{"formula": "Ba2ScNbO6 (Fm-3m, Z = 4, X-ray powder diffraction)", "source": "lab-measured", "unit cell volume": "558.3 Å³, or 13.96 Å³ per atom"}
{"formula": "C4N4S3 (Pbcn, 44 atoms per cell, single crystal, 293 K, single-crystal X-ray diffraction)", "source": "lab-measured", "unit cell volume": "717.7 Å³, or 16.31 Å³ per atom"}
{"formula": "CoTe2 (P-3m1, 3 atoms per cell, powder X-ray diffraction)", "source": "lab-measured", "unit cell volume": "67.42 Å³, or 22.47 Å³ per atom"}
{"formula": "Be (hexagonal, P63/mmc, 2 atoms per cell)", "source": "lab-measured", "unit cell volume": "16.21 Å³, or 8.11 Å³ per atom"}
{"formula": "HoSi2Ni2 (I4/mmm, 10 atoms per cell, diffraction)", "source": "lab-measured", "unit cell volume": "147.7 Å³, or 14.77 Å³ per atom"}
{"formula": "Cs2NaYBr6 (Fm-3m, Z = 4, diffraction)", "source": "lab-measured", "unit cell volume": "1445 Å³, or 36.12 Å³ per atom"}
{"formula": "ZnH10C4O6 (C2/c, 84 atoms per cell, 110 K, diffraction)", "source": "lab-measured", "unit cell volume": "806.7 Å³, or 9.60 Å³ per atom"}
{"formula": "TlCl (CsCl type (B2), Pm-3m, 2 atoms per cell)", "source": "lab-measured", "unit cell volume": "56.53 Å³, or 28.27 Å³ per atom"}
{"formula": "Na3InAs2 (P21/c, 48 atoms per cell, diffraction)", "source": "lab-measured", "unit cell volume": "1148 Å³, or 23.91 Å³ per atom"}
{"formula": "NaMnBi (P4/nmm, Z = 2, powder, 16 K, neutron diffraction)", "source": "lab-measured", "unit cell volume": "157.2 Å³, or 26.20 Å³ per atom"}
{"formula": "NaErPO4F (C2/m, Z = 4, diffraction)", "source": "lab-measured", "unit cell volume": "382.5 Å³, or 11.95 Å³ per atom"}
{"formula": "LaOF (γ (tetragonal), P4/nmm, Z = 2, 948 K, powder X-ray diffraction)", "source": "lab-measured", "unit cell volume": "99.99 Å³, or 16.66 Å³ per atom"}
{"formula": "EuFe2P2 (tetragonal ThCr2Si2 type, I4/mmm, 10 atoms per cell, 300 K, powder XRD)", "source": "lab-measured", "unit cell volume": "163.6 Å³, or 16.36 Å³ per atom"}
{"formula": "Zn (η, hexagonal, P63/mmc, 2 atoms per cell)", "source": "lab-measured", "unit cell volume": "30.22 Å³, or 15.11 Å³ per atom"}
{"formula": "CsBaAsS4 (Pnma, Z = 4, 220 K, diffraction)", "source": "lab-measured", "unit cell volume": "826.5 Å³, or 29.52 Å³ per atom"}
{"formula": "C9H7NO2 (P-1, Z = 2, 100 K, diffraction)", "source": "lab-measured", "unit cell volume": "361.6 Å³, or 9.52 Å³ per atom"}